DFT results

Zr2RhGa (P2_1/m) by DFT (r2SCAN) -> unscreened free-carrier plasma energy ħω_p 2.94 eV, smallest principal Drude plasma energy ħω_p 2.43 eV, position of the lowest plasmon resonance 15.29 eV, quasi-static Q_LSPR (−ε1/ε2) at 633 nm 0.04, total solar absorptance of an opaque surface 44 %, T_lum (film thickness 10 nm) 27 %
CoGa3 (P4_2/mnm) by DFT (PBE) -> formation energy -0.3 eV atom⁻¹; vs lab value: formation enthalpy = -118 kJ/mol, or -0.305 eV per atom (by high-temperature direct synthesis calorimetry)
Cs4SrCdTe4 (I222) by hybrid DFT (HSE06) -> theoretical min. direct gap 2.98 eV
CuAl2PN4(213) (I-42m) by DFT (r2SCAN) (remark: may be polar) -> E_surf 2.5 J m⁻²
InRh2Te3 (P-3m1) by DFT (r2SCAN) -> CIELAB lightness L* 77, redness (a*) -2, CIE 1976 b* coordinate -1, CIELAB chroma 2
Ba5Sb4 (Cmce), free holes by r2SCAN with spin–orbit coupling (remark: The undoped crystal's own electrons and holes change the coefficient by 10 μV/K or more up to 10¹⁹ per cm³ at 600 K and up to 10²⁰ at 900 K, and the second set's often at heavier doping and lower temperature too. Those values hang on the gap, and on giving electrons and holes the same relaxation time. r2SCAN usually makes a gap too narrow. HSE06 gives these bands a gap of 0.69 eV) -> max. power factor/τ (T = 300 K) 4.8 ×10¹⁰ W/(m K² s), max. power factor/τ (T = 600 K) 9.2 ×10¹⁰ W/(m K² s), max. power factor/τ (T = 900 K) 10 ×10¹⁰ W/(m K² s)
β-InSe, W at the Se position, 1 out of 16 by r2SCAN0 -> total magnetic moment per cell 2 μB, max. atomic spin moment ms 1.557 μB
BiIn3Te6 (R3m) by r2SCAN+rVV10 -> formation energy -0.3 eV atom⁻¹
C21H19N3O4 (P1) by hybrid DFT (HSE06) -> theoretical band gap 4.0 eV
ReIr5 (Cmmm) by OFR2 -> mean atomic volume 14 Å³/atom
RbAgO (I4/mmm), at a temperature of 300 K by DFT (r2SCAN) -> κ_lat (a axis) 1.9 W/mK, κL,b 1.9 W/mK, κL,c 2.0 W/mK
In3SbTe2 (Immm) by DFT (r2SCAN) -> ħω_p,a 5.7 eV, b-axis plasma energy 6.1 eV, plasma frequency ωp along c 5.3 eV